Calculated properties

According to r2SCAN meta-GGA, the (130) surface of Y2InSn3 (space group Cmmm) has an E_vac − EF of 4.2 eV.

At the PBEsol, with HSE06's band energies level, CdSiP2 (space group I-42d) shows a μ(m*_DOS/m0)^(3/2) for holes of 88 cm²/Vs and an in-plane hole mobility (ab plane of a tetragonal, trigonal or hexagonal crystal) of 250 cm²/Vs.

According to SevenNet-0 (machine-learned potential), PbAuCsTe2 (space group Cmme) (lattice fixed to that of CsAuCdTe2) (remark: without LO-TO splitting) has a highest-frequency Γ mode without LO–TO splitting of 164 1/cm.

According to r2SCAN meta-GGA, SrTiO3 (strontium titanium oxide) (space group P21/m) has an ε_inf of 3.35, an ε_ionic of 6.54, a refractive index of 1.83, a birefringence Δn of 0.068, an optical reflectivity at photon energies below Eg of 0.086 and an electronic dipole polarizability of 8.57 Å³ per formula unit. As measured, SrTiO3 (Pm-3m) has a refractive index of 2.49 (average index). As measured, SrTiO3 (cubic perovskite, Pm-3m) has an electronic permittivity of 5.1 (single crystal, ellipsometry). As measured, SrTiO3 (phase not stated) has a size of the birefringence of 0.001 (single crystal, 99% 18O-substituted, ferroelectric, approximate low-temperature maximum, zero field, rotating analyzer).

At the HSE06 hybrid DFT level, Heusler InPd2Gd ((001) biaxial strain, ε = +2%) shows a net spin moment of 1.8 μB per atom.

At the r2SCAN meta-GGA level, melt-quenched amorphous silicon tantalum oxynitride (Ta/(Si+Ta) = 0.43, N/(N+O) = 0.11) (remark: a learned potential made the glass) shows a theoretical bandgap energy with band tails included of 3.038 eV.

According to r2SCAN meta-GGA, Rh2YGe2 (space group P4/nmm) has a 4d-projected electron count per Y site in the occupied bands of 1.9, an occupied Y 4d band centre relative to EF of -2.64 eV, a 4d-projected electron count per Rh site in the occupied bands of 8.4, an occupied Rh 4d band centre relative to EF of -2.95 eV, a 4s-projected electron count per Ge site in the occupied bands of 1.3 and an occupied Ge 4s band centre relative to EF of -9.42 eV.

At the r2SCAN meta-GGA level, a (111)-oriented ZrHf2Mg3N6 surface (space group C2/m) (outermost layer MgHfN2, subsurface MgZrN2) shows a theoretical surface electronic gap of 1.52 eV.

According to r2SCAN meta-GGA, Al5PdNi4 (space group P4/mmm) has an interband part of Im ε(ω) at a photon energy of 3 eV of 12 and an interband part of Im ε(ω) at a photon energy of 5 eV of 8.8.

According to r2SCAN+rVV10 with HSE06 band edges, a Pd13Te3(100)/AlP(100) stack (remark: this method failed a lab check: a barrier's change between two metals on one substrate) has an n-SBH of 0.94 eV and a p-SBH of 1.33 eV.

At the r2SCAN shifted to the HSE06 gap level, Ga2FeSe4 (space group I-4) shows a RI (long-wavelength limit) of 2.41, an ε_inf of 5.82, a n(589 nm) of 2.54, an optical birefringence (λ → ∞) of 0.023, a birefringence at 589 nm of 0.022 and an optical absorption edge at 1 μm⁻¹ (direct transitions only) of 2.68 eV.

At the r2SCAN+rVV10 level, LiPH2Se2 (space group C2/m) shows a ΔE_hull of 8 meV/atom, an E_coh per atom of 2.98 eV/atom and a calculated density of 3.02 g/cm3.

At the DFT (PBEsol) level, Cs4Mg2Cd2Sb3P (space group Fmm2) (at 1.5 GPa) (remark: doubtful: the gap is so narrow that the bands may be inverted) shows a conduction-band effective mass of 0.21 mₑ.

At the r2SCAN meta-GGA level, TlK2F5 (space group Pnma) shows a ΔE_hull of 0.0 meV/atom, an E_coh per atom of 3.62 eV/atom, a calculated density of 4.98 g/cm3 and a DFT+SOC formation energy of -2.580 eV/atom.

At the r2SCAN+U level, schafarzikite (FeSb2O4) shows a calculated density of 5.40 g/cm3 and an energy above the lowest-energy combination of other phases of -15 meV/atom. Measurements on it find a density of 5.53 g/cm³ (schafarzikite, single crystal).

According to r2SCAN with HSE06 band edges, rutile HfO2 (space group P42/mnm) (remark: only lower bounds) has a p-type doping limit above the VBM of 0.84 eV and an n-type pinning energy below the conduction band minimum of 0.06 eV.

At the r2SCAN meta-GGA level, FeB-type PtY shows an rms displacement of Y along the a axis at 298 K of 0.084 Å, a root mean square displacement (RMSD) of Y along the crystallographic b axis at 298 K of 0.087 Å, an rms displacement of Y along c at 298 K of 0.081 Å, an rms displacement of Pt along the a axis at 298 K of 0.097 Å, a root mean square displacement (RMSD) of Pt along the crystallographic b axis at 298 K of 0.082 Å and an rms displacement of Pt along c at 298 K of 0.086 Å.

According to r2SCAN meta-GGA, InAuS2 (space group P42/m) has a conduction-band effective mass of 0.95 mₑ.

At the r2SCAN+U level, Rb2YPuO6 (space group Fm-3m) shows an average Bader volume of Rb of 22.0 Å³, an average Bader volume of Y of 12.7 Å³, an average Bader volume of Pu of 12.8 Å³ and an average Bader volume of O of 14.6 Å³.

According to r2SCAN+rVV10, CsCl-type ammonium fluoride has a 2p-projected electron count per N site in the occupied bands of 4.2, a N 2p-band center vs. VBM (occupied states) of -5.53 eV, a 1s-projected electron count per H site in the occupied bands of 0.5, a H 1s-band center vs. VBM (occupied states) of -5.63 eV, a 2p-projected electron count per F site in the occupied bands of 5.7 and a F 2p-band center vs. VBM (occupied states) of -0.53 eV.

According to r2SCAN meta-GGA, PtLa2 (space group Cmc21) has a volume per atom of 30 Å3/atom.

According to r2SCAN meta-GGA, Os3UB2 (space group P6/mmm) (remark: metallic, and in good metals electrons carry most of the heat) has a bulk-to-shear modulus ratio of 1.77, a longitudinal wave velocity of 5.44 km/s, a shear wave velocity of 3.09 km/s, a mean acoustic wave velocity of 3.43 km/s, a Debye temp. of 433 K and a κL,min of 1.2 W/mK.

According to r2SCAN meta-GGA, AlCo2Si (space group Fm-3m) has a compression modulus of 222 GPa.

At the r2SCAN with HSE06 band edges level, the point defect Vac_Se in Cu2SiSeS2 (space group Imm2) (in the growth environment that most promotes this defect) (remark: further charges may be stable) shows a formation energy ΔEf with the Fermi level at the center of the bandgap of 2.36 eV.